DFT results

[r2SCAN+rVV10] PaCuRbS3 (Cmcm): effective electron mass in the a direction = 3.3 m₀, electron mass parallel to the c-axis = 8.4 m₀, electron effective mass along the b axis = 12 m₀
[HSE06+D3(BJ)] SnIrTe4 (P2/m): density of states within about 0.2 eV of the Fermi energy = 0.254 states/eV per atom, VRH shear modulus G = 40.29 GPa, VRH Young's modulus = 102.1 GPa, polycrystalline Poisson's ratio ν (Hill average) = 0.267, polycrystalline longitudinal elastic wave velocity vl = 3.762 km s⁻¹, transverse acoustic velocity vT in polycrystalline form = 2.120 km s⁻¹
[r2SCAN] SrCuP (P63/mmc), (0001) surface, ending in half a plane of Sr over CuP: perpendicular relaxation of the outermost strontium atoms away from the slab's central plane = -0.30 angstrom
[r2SCAN] AuAg3F12 (P-1): net magnetic moment μ = 0.00 Bohr magnetons per atom
[r2SCAN+D3(BJ)-ATM] LiInS2 (lithium indium sulfide) (Pmn2_1): effective mass of electrons = 0.29 m₀
[HSE06] CdBaSe2 (P6_3/mmc): formation energy = -1.37 eV/atom
[r2SCAN+rVV10] CdGdCsS3 (Cmcm): cesium electric field gradient (Vzz) = 6.12 ×10²¹ V/m², asymmetry parameter of the electric field gradient at Cs = 0.24, Cs quadrupolar coupling magnitude = 0.508 MHz, highest NQR transition frequency for Cs = 0.108 MHz, gadolinium electric field gradient (Vzz) = 7.84 ×10²¹ V/m², asymmetry parameter of the electric field gradient at Gd = 0.80
[r2SCAN] PtCs4S (P4/mmm): computed VBM–CBM gap = 1.48 eV
[HSE06 with spin–orbit coupling] SrCaF4 (R-3m), electrons: thermopower at 600 K for a doping level of 1e+18 cm⁻³ = -503 uV/K, thermopower at 600 K for a doping level of 1e+19 cm⁻³ = -307 uV/K, thermopower at 600 K for a doping level of 1e+20 cm⁻³ = -130 uV/K
[r2SCAN] SnAu3Ca2 (Pmm2): volume-normalised absorption cross-section of a small spherical particle in water over 400–700 nm = 23 μm²/μm³, volume-normalised absorption cross-section of a small spherical particle in water over 700–1350 nm = 8.4 μm²/μm³
[r2SCAN] Sr2HfO4 (P42/ncm): electronic contribution to the dielectric constant from r2SCAN = 3.76
[SevenNet-0 (machine-learned potential)] GeO2 (germanium oxide) (C2/m): V/N = 10.3 A^3/atom; vs expt.: GeO2 (P42/mnm): volume = 9.23 Å³/atom (diffraction)
[r2SCAN] Ni4Cr (I4/m): bulk modulus K = 200 GPa
[r2SCAN+rVV10] Y2BaS4 (Cmcm): mean vibrational wavenumber of the Ba sublattice = 91 cm⁻¹, mean vibrational wavenumber of the Y sublattice = 148 cm⁻¹, mean vibrational wavenumber of the S sublattice = 220 cm⁻¹
[r2SCAN] Cu2OF2 (Fddd): energy above the hull (EAH) = 70 meV atom⁻¹, cohesion energy = 3.82 eV/atom, calculated density = 4.12 g/cm3
[r2SCAN] InO(OH) (indium oxide hydroxide) (Pmn2_1): B/G ratio = 1.97, speed of longitudinal sound waves = 6.03 km s⁻¹, shear wave velocity = 3.32 km s⁻¹, average sound speed v_avg = 3.70 km s⁻¹, Debye temperature = 511 K, minimum lattice thermal conductivity = 1.5 W/m-K
[HSE06] Rh3AuZn4 (Pmmm), Ni substituting for Au, 1 in 4: density of states within about 0.4 eV of the Fermi energy = 0.264 states/eV per atom
[r2SCAN with spin–orbit coupling] ordered Mg0.25Hg0.5Cd0.25Se (I-42m) (remark: The undoped crystal's own electrons and holes change the coefficient by 10 μV/K or more up to 10¹⁸ per cm³ at 600 K and up to 10¹⁹ at 900 K, and the second set's often at heavier doping and lower temperature too. Those values, of which some even have their sign reversed, hang on the gap, and on giving electrons and holes the same relaxation time. r2SCAN usually makes a gap too narrow. HSE06 gives these bands a gap of 1.03 eV): Seebeck coefficient at zero doping and T = 600 K = -396 uV/K, Seebeck coefficient at zero doping and T = 900 K = -257 uV/K
[r2SCAN] CoSn-type InNi: lowest Γ-point phonon frequency excluding acoustic modes (imaginary reported as negative) = 76.53 cm⁻¹, phonon-induced electrical resistivity parallel to the basal plane at room temperature = 25.07 μΩ-cm, phonon-limited electrical resistivity ρc at room temperature = 3.488 μΩ-cm, EPC constant λ = 0.183, electronic mean free path ℓ at room temperature = 17.00 nm
[r2SCAN] TiAl10Ba3O20 (C2/m), at T = 600 K: phonon thermal conductivity in the a direction inside one 100 nm grain = 2.2 W/m-K, phonon thermal conductivity in the b direction inside one 100 nm grain = 2.0 W/m-K, intragrain lattice thermal conductivity along c for a grain size of 100 nm = 2.5 W/m-K
[r2SCAN+rVV10] AlInZnSe4 (I-4): elastic tensor component C16 = -1.6 GPa
[LDA] AuCaSrSb (F-43m) (remark: without LO-TO splitting): top zone-centre optical mode = 157 cm⁻¹
[r2SCAN] IrNiZrHf (F-43m): ε″ (interband, 0.5 eV) = 71, ε″ (interband, 0.75 eV) = 68, ε″ (interband, 1 eV) = 30, ε″ (interband, 1.25 eV) = 18, ε″ (interband, 1.5 eV) = 16, ε″ (interband, 2 eV) = 8.0
[r2SCAN+rVV10] PaAg2Tl2Se4 (C2/m): avg. Bader charge (Tl) = 0.57 e, avg. Bader charge (Ag) = 0.24 e, avg. Bader charge (Pa) = 2.07 e, avg. Bader charge (Se) = -0.92 e
[r2SCAN] Al3NiHf2 (R-3m) (remark: metallic, and in good metals electrons carry most of the heat): κe (Wiedemann–Franz, 300 K) = 26 W/m-K, B/G ratio = 1.35, speed of longitudinal sound waves = 5.72 km s⁻¹, shear wave velocity = 3.50 km s⁻¹, average sound speed v_avg = 3.86 km s⁻¹, Debye temperature = 455 K, minimum lattice thermal conductivity = 1.1 W/m-K
[r2SCAN+rVV10] Bi2Yb (Cmcm): formation energy = -0.65 eV/atom
[r2SCAN] BaNb2O6 (C2221), at 300 K: lattice thermal conductivity (κl) along [100] = 2.3 W/m-K, phonon thermal conductivity along b = 1.8 W/m-K, lattice thermal conductivity along the c axis = 1.8 W/m-K
[r2SCAN+U] MoO2 (molybdenum(IV) oxide) (Fm-3m), at T = 300 K: median mean free path Λ of thermal energy carriers = 69 nm, median velocity of the phonons responsible for heat conduction = 5.1 km s⁻¹, median τph (heat carriers) = 13 ps
[r2SCAN+rVV10] WPtCl6 (P-1): V/N = 26.9 A^3/atom
[r2SCAN] K2Cr4O13 (Pc): effective mass of electrons = 16.00 m₀
[r2SCAN] Ga2IrY (Cmcm), Mössbauer hyperfine parameters of 193Ir: isomeric shift of iridium referred to Ir metal = 0.50 mm/s
[r2SCAN] CuPt2Mo (P4/mmm) (remark: metallic, and in good metals electrons carry most of the heat): B/G ratio = 2.13, speed of longitudinal sound waves = 4.99 km s⁻¹, shear wave velocity = 2.68 km s⁻¹, average sound speed v_avg = 3.00 km s⁻¹, Debye temperature = 368 K, minimum lattice thermal conductivity = 0.98 W/m-K